Computed values

formula  space group  system  theory  remark  result  observed
monoclinic MnCrNbTe4  #8  -  HSE06  -  theoretical band gap 0.11 eV  -
cubic Ca3P2  #206  -  r2SCAN+rVV10  -  mean onsite force constant of the calcium atoms 84 N/m; mean onsite force constant of the phosphorus atoms 100 N/m  -
hexagonal Ti5NbSn3  #193  -  r2SCAN  -  number of electrons in occupied 5p states per Sn atom 3.1; mean energy of the filled tin 5p states measured from the Fermi level -3.34 eV  -
tetragonal scheelite BiVO4  -  -  r2SCAN  -  B_0 140 GPa  BiVO4 (C2/c): bulk modulus 150 GPa
LiV3I8  R-3m  -  r2SCAN+U+rVV10  -  product of resistivity and electron mean free path along the least favourable axis 171 ×10⁻¹⁶ Ω m²; current spin polarization 100 %  -
triclinic Bi4Nb2O11  #2  -  r2SCAN  -  ΔE_f -2.01 eV per atom  -
monoclinic Sc3Nb2WC6  #12  -  r2SCAN  metallic, and in good metals electrons carry most of the heat  Pugh ratio (K/G) 1.31; longitudinal wave speed c_L 8.49 km s⁻¹; transverse elastic wave velocity v_t 5.22 km s⁻¹; Debye sound velocity v_D 5.76 km s⁻¹; Debye temperature θ_D 759 K; amorphous limit of the lattice thermal conductivity 2.1 W m⁻¹ K⁻¹  -
orthorhombic Ca11InP9  #45  -  r2SCAN  -  V_zz at the In nucleus -5.90 ×10²¹ V/m²; η of the EFG at In 0.30; magnitude of e²qQ/h at the In site 110 MHz; highest nuclear quadrupole resonance frequency of indium 18.2 MHz  -
polar corundum FeGaO3  -  -  HSE06  -  net magnetic moment μ 0.00 Bohr magnetons per atom  FeGaO3 (orthorhombic Pc2_1n, Pna21): saturation moment per atom 0.09 μB (ceramic, 5 K, vibrating sample magnetometry)
L12 Ni3Si  -  -  optB88-vdW  -  lattice parameter a 3.509 Å  a = 3.5 Å (L1_2)
hexagonal TbNi3Ga2  #191  -  r2SCAN  -  number of electrons in occupied 5d states per Tb atom 2.2; mean energy of the filled terbium 5d states measured from the Fermi level -3.07 eV; number of electrons in occupied 3d states per Ni atom 8.9; mean energy of the filled nickel 3d states measured from the Fermi level -2.21 eV; number of electrons in occupied 4s states per Ga atom 1.2; mean energy of the filled gallium 4s states measured from the Fermi level -7.40 eV  -
tetragonal La3Cu4P4F2  #139  -  r2SCAN  -  partial DOS of La 5d states at E_F per eV and La atom 0.12; partial DOS of La 4f states at E_F per eV and La atom 0.060; partial DOS of Cu 3d states at E_F per eV and Cu atom 0.11; partial DOS of P 3p states at E_F per eV and P atom 0.28; partial DOS of F 2p states at E_F per eV and F atom 0.006  -
trigonal Cs2YScSe4  #164  in the unit cell of Cs2YScS4  HSE06  -  avg. NN distance r_NN 2.907 Å; ⟨d_NN⟩ (Se site, 3-fold coordination) 2.750 Å  -
Y2Co2Si  C2/c  -  r2SCAN  -  V_zz at the Si nucleus -2.03 ×10²¹ V/m²; η of the EFG at Si 0.37  -
monoclinic BaYAlTiO6  #7  -  MS2  -  theoretical E_g^dir 2.42 eV  -
orthorhombic IrWO5  #38  -  mBEEF  -  N(E) within ~0.4 eV of E_F 0.260 states/eV per atom  -